With r²SCAN+U, we obtain for V2CoO5F2 (C2/m, #12) a magnetic moment of 0.00 μB/atom. Calculations on MoHoBS (P63mc, #186) with DFT-PBE (remark: 4f moments left out) yield a magnetic moment of 0.00 μB/atom. With hybrid DFT (HSE06), we obtain for scheelite-type WCaO4 a magnetic moment of 0.00 μB/atom. Calculations on Ti2NH3 (P-3m1, #164) with DFT (r2SCAN) yield a magnetic moment of 0.00 μB/atom. Calculations on Os3ScB4 (Cmcm, #63) with DFT-PBE yield a magnetic moment of 0.00 μB/atom. Calculations on ReCsCl4 (I4/mcm, #140) with r²SCAN+rVV10 yield a magnetic moment of 0.00 μB/atom. With DFT (r2SCAN), we obtain for Sn2AlY5 (Cmcm, #63) a magnetic moment of 0.00 μB/atom. Calculations on MnCdSSe (Cm, #8) (shear strain of +2.4% between the [010] and [001] directions) with WC yield a magnetic moment of 0.00 μB/atom. Calculations on BaP2O6 (P-31m, #162) with DFT-PBE yield a magnetic moment of 0.00 μB/atom. Calculations on GaKH4 (Cmcm, #63) with DFT (r2SCAN) yield a magnetic moment of 0.00 μB/atom. With DFT (r2SCAN), we obtain for Ca2Re2Si2B (I4/mmm) a magnetic moment of 0.00 μB/atom. With DFT (r2SCAN), we obtain for Zn3Cu (Cmcm, #63) a magnetic moment of 0.00 μB/atom. With r²SCAN+rVV10, we obtain for SnGaBaH (P3m1, #156) a magnetic moment of 0.00 μB/atom. Calculations on MoVO4F2 (P21/m, #11) with r²SCAN+rVV10 (remark: the magnetic order is undecided) yield a magnetic moment of 0.00 μB/atom. Calculations on EuSb2O4I (P4/mmm, #123) with DFT (r2SCAN) (remark: the magnetic order is undecided) yield a magnetic moment of 0.00 μB/atom. Calculations on Tl2CO3 (R32, #155) with DFT (r2SCAN) yield a magnetic moment of 0.00 μB/atom. In experiments on DyNiSi (Pnma), the saturation moment per atom is 3.033 μB (polycrystal, in a saturating field, 2 K, SQUID magnetization to 50 kOe). Calculations on DyNiSi (Pnma) with DFT (r2SCAN) (remark: 4f moments left out) yield a magnetic moment of 0.00 μB/atom. Calculations on CsTaB2O6 (Cc) with r²SCAN+rVV10 yield a magnetic moment of 0.00 μB/atom. Calculations on NaAsTe2 (R-3m, #166) with r²SCAN+rVV10 yield a magnetic moment of 0.00 μB/atom. With r²SCAN+rVV10, we obtain for Ba2N3 (P-1, #2) (remark: the magnetic order is undecided) a magnetic moment of 0.10 μB/atom. With DFT-PBE, we obtain for Ni2EuAs2 (I4/mmm, #139) a magnetic moment of 0.00 μB/atom. Calculations on Zn3O2Se (Cmc21, #36) with hybrid DFT (HSE06) yield a magnetic moment of 0.00 μB/atom. With DFT (r2SCAN), we obtain for Ti2Nd2O7 (I4/mmm, #139) (remark: 4f moments left out) a magnetic moment of 0.00 μB/atom. With vdW-DF-cx, we obtain for Be2LiH3I2 (P321, #150) a magnetic moment of 0.00 μB/atom.